Calculated properties

Crystal & Symmetry & System & Functional & Result & measured \\
\hline
hcp Cd & - & 1 GPa & PBEsol & bulk modulus B 62 GPa & Cd (P63/mmc) at ambient pressure: bulk modulus = 46.7 GPa (300 K) \\
LiUO2(BO3) & P1 & - & PBEsol & low-frequency dielectric constant 11 & - \\
L12 ScAl3 & Pm-3m & -4.5% biaxial strain in the (110) plane, other dimensions held & PBEsol & bulk resistivity at room temperature 5 micro-ohm cm & - \\
Mg3Sb2 & C2/m & - & LDA & cell volume per atom 25 Å³ per atom & Mg3Sb2 (P-3m1): volume = 26.18 Å³/atom (diffraction) \\
β-Cu2HgI4 & I-42m & - & r²SCAN+D4 & cell volume per atom 33 Å³ per atom & volume = 32.45 Å³/atom (diffraction) \\
K$_3$Be$_2$F$_7$ & C222$_1$ & - & r²SCAN+rVV10 & frequency of the lowest-lying optic mode at the zone centre -24 1/cm; highest optical phonon frequency for q → 0 including the nonanalytic term 961 1/cm & - \\
RbMgCuC$_4$ & I$\bar{4}$m2 & - & DD-r²SCANH with spin-orbit coupling & theoretical VBM–CBM gap 4.9 eV & - \\
CrMo & Pm$\bar{3}$m & - & PET-OMAD-S (machine-learned potential) & bulk modulus B 256 GPa & - \\